{"formula": "monoclinic Ag₂Al₂Ga", "sg": "P2/m, no. 10", "xc": "DFT-PBEsol", "frequency of the lowest Γ-point optical mode (negative values denote imaginary frequencies) [1/cm]": -47.10}
{"formula": "epsilon-Ag₂O₁₁V₄", "sg": "C2/m, no. 12", "case": "O vacancy defect, site 4i at 0.18 0 0.02", "xc": "r²SCAN with HSE06 band edges", "remark": "further charges may be stable", "no. of unpaired e⁻ (charge +2)": 0.00, "no. of unpaired e⁻ (charge +1)": 1}
{"formula": "NbWMn4", "sg": "P-3m1", "xc": "MACE-MPA-0 (machine-learned potential)", "elastic tensor component C44 [GPa]": 67.20, "Hill-averaged Poisson ratio": 0.343, "longitudinal sound speed in the polycrystalline material [km s⁻¹]": 5.361, "polycrystalline transverse sound velocity [km s⁻¹]": 2.618, "Debye temperature ΘD from the average sound velocity [K]": 374.0}
{"formula": "hexagonal NiPdV", "sg": "P6̄m2, no. 187", "xc": "HISS", "remark": "without LO-TO splitting", "top zone-centre optical mode [1/cm]": 259}
{"formula": "C4H5EuN2O7S", "sg": "P21/c", "xc": "r²SCAN+rVV10", "electric field gradient Vzz at S [×10²¹ V/m²]": 2.02, "sulfur electric field gradient (EFG) asymmetry parameter": 0.90, "magnitude of the S quadrupole coupling constant [MHz]": 3.38, "highest-frequency S NQR line [MHz]": 1.91}
{"formula": "monoclinic Pu", "sg": "P2₁/m, no. 11", "xc": "DFT (r2SCAN)", "plutonium 6d density of states at the Fermi energy per eV per plutonium atom": 0.43, "plutonium 5f density of states at the Fermi energy per eV per plutonium atom": 1.36}
{"formula": "monoclinic BiGaTe", "sg": "Cm, no. 8", "xc": "r²SCAN and r²SCAN+rVV10", "static dielectric constant ε0": 11.4}
{"formula": "orthorhombic AuLaO₃", "sg": "Ama2, no. 40", "xc": "revPBE0", "computed Eg^dir [eV]": 4.314, "Voigt–Reuss–Hill shear modulus [GPa]": 50.57, "VRH-averaged elastic modulus E [GPa]": 131.6, "Hill-averaged Poisson ratio": 0.301, "longitudinal sound speed in the polycrystalline material [km s⁻¹]": 4.622, "polycrystalline transverse sound velocity [km s⁻¹]": 2.467}
{"formula": "orthorhombic CSiV₃", "sg": "Pnma, no. 62", "xc": "DFT (r2SCAN)", "elastic tensor component C11 [GPa]": 345, "elastic tensor component C12 [GPa]": 174, "elastic tensor component C13 [GPa]": 140, "elastic tensor component C22 [GPa]": 383, "elastic tensor component C23 [GPa]": 134, "elastic tensor component C33 [GPa]": 439}
{"formula": "rhombohedral Ba₂LaO₆Ru", "sg": "R3̄, no. 148", "xc": "DFT (r2SCAN)", "hull distance [meV atom⁻¹]": 0.0, "cohesive energy Ec [eV atom⁻¹]": 5.79, "theoretical density [g/cm³]": 6.46}
{"formula": "orthorhombic Ag₂GaZn", "sg": "Imm2, no. 44", "xc": "DFT (r2SCAN)", "formation enthalpy [eV atom⁻¹]": -0.01}
{"formula": "Sr2Pd2Al", "sg": "Fdd2", "case": "+2% biaxial strain in the (001) plane, other dimensions held", "xc": "PET-OMat-S (machine-learned potential)", "strain energy Es [meV atom⁻¹]": 7.005, "⟨σ∥⟩ (tension positive) [GPa]": 2.120}
{"formula": "trigonal NZr₆", "sg": "P3̄1m, no. 162", "xc": "DFT (r2SCAN)", "ε′(633 nm)": -0.53, "dielectric loss factor ε″ at 633 nm wavelength": 25}
{"formula": "hexagonal AgNdSn", "sg": "P6₃mc, no. 186", "xc": "DFT (r2SCAN)", "total DOS at the Fermi energy calculated with SOC [per eV per atom]": 0.13}
{"formula": "hexagonal AuK₅P₂", "sg": "P6₃/mmc, no. 194", "case": "Er dopant on an Au site", "xc": "r²SCAN+rVV10 with HSE06 band edges", "ZPL position for hole capture by a center of charge 0 [eV]": 0.76, "reorganisation energy λ for hole capture by a centre of charge 0 [eV]": 0.77, "mean phonon energy of the q → q + 1 hole-capture transition with q = 0 [meV]": 5, "Huang–Rhys factor (lower bound) for hole capture in the 0 charge state": 146.6, "classical hole capture barrier (q = 0) [eV]": 0.00}
{"formula": "monoclinic Co₂Cu₅La₅", "sg": "C2/m, no. 12", "xc": "DFT (r2SCAN)", "number of electrons in occupied 5d states per La atom": 2.4, "occupied La 5d band centre relative to EF [eV]": -1.93, "number of electrons in occupied 4f states per La atom": 0.2, "occupied La 4f band centre relative to EF [eV]": -1.61, "number of electrons in occupied 3d states per Co atom": 7.9, "occupied Co 3d band centre relative to EF [eV]": -1.62}
{"formula": "amorphous As₄₀S₁₁.₄Te₄₈.₆", "xc": "r²SCAN+D3", "remark": "a learned potential made the glass", "E_form [eV atom⁻¹]": 0.079}
{"formula": "monoclinic C₃N₄Ti₈", "sg": "C2/m, no. 12", "xc": "DFT (r2SCAN)", "ρλ product along the least favorable axis [×10⁻¹⁶ Ω m²]": 20.3}
{"formula": "hexagonal Al₃PdPr₃Pt₂", "sg": "P6̄2m, no. 189", "xc": "r²SCAN with the coupling to phonons", "linear specific heat coefficient at the r2SCAN level [mJ/(mol K²)]": 20.02}
{"formula": "orthorhombic Al₁₀CaNi₂", "sg": "Cmcm, no. 63", "xc": "DFT (r2SCAN)", "imaginary part of the interband dielectric function at 0.5 eV": 147, "imaginary part of the interband dielectric function at 0.75 eV": 80, "imaginary part of the interband dielectric function at 1 eV": 62, "imaginary part of the interband dielectric function at 1.25 eV": 52, "imaginary part of the interband dielectric function at 1.5 eV": 46, "imaginary part of the interband dielectric function at 2 eV": 31}
{"formula": "InNbO4", "sg": "C2/m", "case": "interstitial H", "xc": "r²SCAN with HSE06 band edges", "remark": "further charges may be stable", "luminescence band width at 300 K for capture of a hole by the defect with charge 0 [eV]": 0.62}
{"formula": "orthorhombic Ag₂BaS₄Si", "sg": "I222, no. 23", "case": "on the lattice of BaAg2SiSe4", "experiment": "unstrained Ag2BaS4Si (I-42m): band gap 2.2 eV (powder, diffuse reflectance)", "xc": "mTASK", "computed VBM–CBM gap [eV]": 2.35}
{"formula": "tetragonal RhZnZr₄", "sg": "P4/mmm, no. 123", "xc": "DFT (r2SCAN)", "mean interband ε″ (800–2500 nm)": 38}
{"formula": "trigonal BaGe₄O₉", "sg": "P321, no. 150", "case": "conduction-band electrons", "xc": "r²SCAN+SOC", "thermopower S with 1e+18 carriers/cm³ at 600 K [μV/K]": -461, "thermopower S with 1e+19 carriers/cm³ at 600 K [μV/K]": -267, "thermopower S with 1e+20 carriers/cm³ at 600 K [μV/K]": -102}